{"compound": "tetragonal SSeZn2", "space_group": "I-42d", "method": "PBEsol", "lowest optical phonon at the zone centre (negative if imaginary) [cm⁻¹]": 75.86}
{"compound": "La2Ta2O7F2", "space_group": "C2/m", "system": "holes", "method": "r2SCAN + spin-orbit coupling", "Seebeck coefficient at 300 K (doping 1e+18 per cm³) [μV/K]": 690, "Seebeck coefficient at 300 K (doping 1e+19 per cm³) [μV/K]": 492, "Seebeck coefficient at 300 K (doping 1e+20 per cm³) [μV/K]": 293, "Seebeck coefficient at 300 K (doping 1e+21 per cm³) [μV/K]": 95}
{"compound": "rhombohedral Ag3AlNi3", "space_group": "R3m", "method": "SevenNet-l3i5 (machine-learned potential)", "volume [Å³ per atom]": 14.6}
{"compound": "monoclinic S6Sc2TeTl2", "space_group": "C2/m", "system": "300 K", "method": "r2SCAN+rVV10", "lattice thermal conductivity (a) [W/(m K)]": 1.5, "lattice thermal conductivity (b) [W/(m K)]": 1.4, "lattice thermal conductivity (c) [W/(m K)]": 0.72}
{"compound": "tetragonal F7Tl3V2", "space_group": "I4/mmm", "method": "r2SCAN+U", "electron mass (in the ab plane) [m_e]": 0.49, "electron mass (along c) [m_e]": 4.0}
{"compound": "TlIn5S7", "space_group": "P21/m", "method": "r2SCAN", "electron effective mass [electron masses]": 0.44}
{"compound": "hexagonal SnTi2", "space_group": "P63/mmc", "system": "(0001) in-plane biaxial strain of -3%", "method": "HSE06", "volume [Å³ per atom]": 17.1, "experiment": "unstrained SnTi2 (P63/mmc): volume 17.81 Å³/atom (diffraction)"}
{"compound": "La3Pt4", "space_group": "R-3", "method": "r2SCAN", "remark": "without LO-TO splitting", "highest zone-center phonon [cm⁻¹]": 144}
{"compound": "monoclinic K2NpSe3", "space_group": "C2/m", "method": "r2SCAN+rVV10 shifted to the HSE06 gap", "calculated onset above band gap [eV]": 0.02, "onset of direct absorption at 10 per μm [eV]": 3.01, "direct absorption at 589 nm [per μm]": 0.00, "efficiency of an ideal solar cell 0.5 μm thick by direct absorption [%]": 12.0}
{"compound": "tetragonal HfMgPdZr", "space_group": "P4mm", "system": "(100) surface plane, outermost layer MgHf, subsurface ZrPd and, on the other side, outermost layer ZrPd, subsurface MgHf", "method": "r2SCAN", "mean surface energy [J/m²]": 1.82, "mean tensile surface stress averaged over directions [N/m]": 1.9}
{"compound": "hexagonal NSnY2", "space_group": "P63/mmc", "method": "r2SCAN", "nearest neighbours (Y–N) [Å]": 2.43, "nearest neighbours (Y–Sn) [Å]": 3.24}
{"compound": "Mn2Sb2O7", "space_group": "Fd-3m", "method": "HSE06", "calculated band gap [eV]": 1.68}